When V4GaSe8 (F-43m) is measured, the band gap is 0.17 eV (cubic lacunar spinel, single crystal, 300 K, infrared reflectivity). DFT-HSE06 gives lacunar spinel V₄GaSe₈ in F4̄3m a computed smallest direct gap of 1.07 eV.
DFT-HSE06 gives BiLaO₃ in P2₁/c a computed smallest direct gap of 2.93 eV, a computed band-gap energy (incl. SOC) of 2.65 eV and a computed spin-orbit-corrected direct band-gap energy of 2.65 eV.
DFT-r2SCAN predicts that Nb₂Ba₃S₇ in I4/mmm has a volumetric mass density of 4.56 g/cm3, an energy relative to the most stable decomposition products of 30 meV atom⁻¹, a cohesive energy Ec of 5.15 eV/atom and a D(EF) of 0.23 per eV per atom.
DFT-r2SCAN gives AgHf₂N in Cmcm a volume per atom of 15.7 Å3/atom.
DFT-r2SCAN gives Mg4CdZnO6 in P-3m1 a computed bandgap energy of 2.81 eV.
DFT-HSE06 gives HfMg₂GeO₆ in R3 (R3 chemical order, 100% hetero-pairs) a lattice parameter a of 5.111 Å, a c-axis lattice parameter of 13.71 Å, a volumetric mass density of 6.353 g/cm3 and a ⟨dNN⟩ of 1.943 Å.
DFT-PBEsol predicts that PtZnMgO₄ in Imma (remark: doubtful) has a direction-averaged optical dielectric constant of 5.283 and a polarization-averaged long-wavelength refractive index of 2.299.
r2SCAN+rVV10 gives O₂PbF₅ in P1̄ a heat of formation of -1.35 eV/atom.
PET-OMat-S (machine-learned potential) predicts that NiTiP in P6₃/mmc has a volume per atom of 13.3 Å3/atom.
r2SCAN+rVV10 shifted to the HSE06 gap predicts that GaInTl₂Br₄ in P2/m has a refractive index n (λ → ∞) of 2.34, an electronic contribution to the dielectric constant of 5.46, a refractive index n (λ = 589 nm) of 2.57, a long-wavelength Δn of 0.005, a refractive-index anisotropy at 589 nm of 0.013 and a direct absorption onset at α = 1 μm⁻¹ of 1.98 eV.
r2SCAN+U predicts that PuLa₃O₇ in Cmcm has a volume per atom of 16.1 Å3/atom.
DFT-r2SCAN gives Ni₈Ge₂Si in Immm a L* (CIELAB colour) of 81, a CIELAB red-green coordinate a* of 2, a CIELAB b* of 11 and a C* value in CIELAB color space of 11.
PET-OMat-S (machine-learned potential) gives LiLaSTe in R3̄m a lowest q = 0 optical phonon frequency ν_opt (minus sign if imaginary) of 49.97 cm⁻¹.
r2SCAN+rVV10 with HSE06 band edges predicts that a half-Heusler YPtSb (110)/rhombohedral NaHoS₂ (101̄4) heterostructure (remark: 4f levels left out) has a barrier height for holes going from the film to the substrate of 2.67 eV and a barrier height for electrons going from the substrate to the film of 0.198 eV.
DFT-HSE06 predicts that Cr on Si's site in amorphous Na2Si2O5 (remark: this method missed its lab check; a learned potential made the glass; HSE06 spreads holes too much in silica; only 3 of 6 sites gave a value; often inside a band) has a trap level σ over sites (vertical transition -1 → -2, energies from Ev) of 0.20 eV.
DFT-r2SCAN predicts that PaOsSn in P-62m has a real part of the relative permittivity at 633 nm of 18 and an optical dielectric constant (imaginary part, 633 nm) of 23.
r2SCAN+rVV10 gives WTa₂S₄Se₂ in P3m1 (remark: doubtful: it includes the strain energy of another functional's geometry) a heat of formation of -1.03 eV/atom.
DFT-r2SCAN gives CsCl-type SrS a ⟨q_Bader⟩(Sr) of 1.51 e and a ⟨q_Bader⟩(S) of -1.51 e.
DFT-r2SCAN gives the (101) surface of Cu2FeSnS4 in I-42m (ending in half a plane of Sn over S) an energy of the lowest unoccupied surface state below the CBM of 0.19 eV and an azimuthally averaged tensile surface stress of 0.5 N/m.
r2SCAN+rVV10 predicts that CuHoPbSe₃ in Pnma has a volume per atom of 23.6 Å3/atom.
DFT-r2SCAN gives Rh₆La₂B in Fm3̄m a La 5d contribution to N(EF) in states per eV per La atom of 0.30, a La 4f contribution to N(EF) in states per eV per La atom of 0.028, a Rh 4d contribution to N(EF) in states per eV per Rh atom of 0.96 and a B 2p contribution to N(EF) in states per eV per B atom of 0.23.
DFT-r2SCAN predicts that PtNi₂Sb in P4/mmm has a ⟨q_Bader⟩(Ni) of 0.11 e, a ⟨q_Bader⟩(Pt) of -0.78 e and a ⟨q_Bader⟩(Sb) of 0.57 e.
r2SCAN+U gives Ba4FeTi2O10 in Cmce (at 300 K) a phonon thermal conductivity along the a axis of 2.2 W/m·K, a LTC along the b-axis of 1.4 W/m·K and a κL,c of 2.1 W/m·K.
r2SCAN with HSE06 band edges gives O vacancy in kyanite (Al2SiO5) in P-1 (site 2i at 0.44 0.72 0.94, in the growth that favours it most) (remark: further charges may be stable) a defect formation energy at the valence band maximum (q = +2) of -3.88 eV, a defect formation energy at the valence band maximum (q = +1) of -1.21 eV and a defect formation energy at the valence band maximum (q = 0) of 2.09 eV.